Calculated properties

Sr2Mg(OH)6 (space group P2_1/c) by r2SCAN → formation energy -1.95 eV per atom
MnTaNb2S6 (space group P6_322) by r²SCAN+rVV10 → formation energy -1.33 eV per atom
BaWNF5 (space group P21) by HSE06 → formation energy -2.77 eV per atom
MgAg3Zn8 (space group P3m1) by r2SCAN → formation energy -0.07 eV per atom
Sc2N (space group I4_1/amd) by r²SCAN+rVV10 (remark: doubtful: it includes the strain energy of another functional's geometry) → formation energy -1.47 eV per atom
Ba7Sr2 (space group P-62m) by r2SCAN → formation energy -0.01 eV per atom
Ti3Ir2NiZn3 (space group P-62m) by PBEsol → formation energy -0.53 eV per atom
Ba2Fe2Rh2BiAs3 (space group C2) by LDA → formation energy -0.61 eV per atom
Zr0.938V0.062O2 (space group P2_1/c), randomly mixed alloy by r2SCAN → formation energy -3.65 eV per atom
ThCuIn (space group F-43m) by r2SCAN → formation energy -0.39 eV per atom
ordered Mg0.25Cd0.5Zn0.25Se (space group Cm) by LDA → formation energy -0.71 eV per atom
lautite (CuAsS) (space group Pnma) by PBEsol → formation energy -0.19 eV per atom [experimental value: formation enthalpy -64.11 kJ/mol (298 K, EMF with Cu+ solid electrolyte)]
Sc2CuGa9 (space group P4/mmm) by r2SCAN → formation energy -0.29 eV per atom
In2Te3 (space group Imm2) by revPBE+D3 → formation energy -0.22 eV per atom [experimental value: In2Te3 (F-43m): formation enthalpy -47 kcal/mol (298 K)]
ZnAl2TaS6 (space group Pmc2_1) by r²SCAN+rVV10 → formation energy -1.19 eV per atom
InGa2S2Se (space group Cm) by MACE-MPA-0+D3(BJ) (machine-learned potential) → formation energy -0.57 eV per atom
LaRuSi2 (space group Cmcm), no spin by r2SCAN → formation energy -0.75 eV per atom
Mo2Si3C5 (space group R3m) by OFR2 → formation energy 0.05 eV per atom
Cu2VO3(AsO4) (space group Cc) by r²SCAN+U+rVV10 → formation energy -1.48 eV per atom
Tl3OCl (space group P63/mmc) by r²SCAN+rVV10 → formation energy -0.86 eV per atom
Zr2PdAuGa2 (space group P-3m1), 2 + 2 superlattice by r2SCAN → formation energy -0.71 eV per atom
AlI3 (space group P2_1/c) by MS2 → formation energy -0.68 eV per atom [experimental value: formation enthalpy -75.2 kcal/mol (298 K)]
Ca3HfZr2N6 (space group C2/m) by AM05 (remark: doubtful: it includes the strain energy of another functional's geometry) → formation energy -1.59 eV per atom
Mn2ScO4 (space group Imma) by r²SCAN+U → formation energy -2.69 eV per atom